Computed values

compound	symmetry	case	experiment	theory	remark	static relative permittivity
ordered Sn0.5Ge0.5S	#31	-	-	r2SCAN and r2SCAN+rVV10	-	24.1
YWB4	#55	-	-	DFT-r2SCAN	-	35.0
Y2SnS4	#12	-	-	r2SCAN and r2SCAN+rVV10	-	42.6
monoclinic gallium(III) sulfide	#9	-	Ga2S3 (γ, F-43m): static permittivity = 7.5 (298 K, infrared reflectivity)	DFT-PBEsol	-	10.4
CsInP2O7 (cesium indium pyrophosphate)	#14	-	-	DFT-r2SCAN	-	6.5
ZnBiO2I	#107	-	-	DFT-PBEsol	-	29.6
Mg2AlVO6	#146	-	-	DFT-r2SCAN	-	20.8
KYTe2	#160	-	-	DFT-PBEsol	-	13.5
Tl2AlF5	#63	-	-	DFT-r2SCAN	-	19.6
InAl4PAs4	#160	+1.5% strain applied along the [0001] axis	-	DFT-PBEsol	doubtful	12.4
Bi2FeF8	C2/m	-	-	r2SCAN+U and HSE06	-	18.3
Ti2N2S	Cmc21	+2% uniaxial strain along [001]	-	DFT-PBEsol	-	15.0
Rb2AuBr	#166	-	-	DFT-r2SCAN	-	5.3
Cs2NaInH6	Fm-3m	at 4.5 GPa	-	r2SCAN+D3(BJ)-ATM	-	8.1
CoZrF6 (cobalt hexafluorozirconate)	#166	-	-	r2SCAN+U and HSE06	has imaginary modes	5.5
Li2AgBiBr6	R3	+3% biaxial strain in the (0001) plane	-	DFT-r2SCAN	-	17.5
LiMgTlF4	#107	-	-	DFT-r2SCAN	-	15.8
monoclinic yttrium oxide	#12	+2.25% shear deformation between [100] and [010]	Y2O3 (Ia-3): static permittivity = 15 (gate dielectric)	DFT-PBEsol	-	21.9
SrGa4S7	#15	-	-	DFT-PBEsol	-	11.6
MgHg2S3	Imm2	-	-	r2SCAN and r2SCAN+rVV10	-	14.0
alpha-cristobalite germanium dioxide	-	+1.5% strain applied along the [100] axis	unstrained GeO2 (P42/mnm): static permittivity = 14.5 (single crystal, in the basal plane, infrared reflectance)	DFT-PBEsol	-	5.7
Li5H4F	#166	-	-	DFT-r2SCAN	-	11.9
CaGe4O9	C2	+1% biaxial strain in the (010) plane, other dimensions held	-	DFT-PBEsol	-	14.2
Mg31NiO32	#221	-	-	r2SCAN+U and HSE06	-	9.8
Ba4Fe2S4I5	#87	-	-	r2SCAN+rVV10 and HSE06	-	10.0
SrGaAsO	#186	-	-	DFT-r2SCAN	-	12.3
Zn2NiSeO6	#15	-	-	r2SCAN+U and HSE06	-	11.2
Ca2MnTaO6	#11	-	-	r2SCAN+U and HSE06	-	25.8
BaAgAuSiTe4	#5	-	-	r2SCAN and r2SCAN+rVV10	-	16.9
SmZrF7	#4	-	-	DFT-r2SCAN	-	7.4
CaAlAsO	#186	-	-	r2SCAN+D3(BJ)-ATM	-	11.3
NaLi3B2F10	#12	-	-	DFT-r2SCAN	-	6.4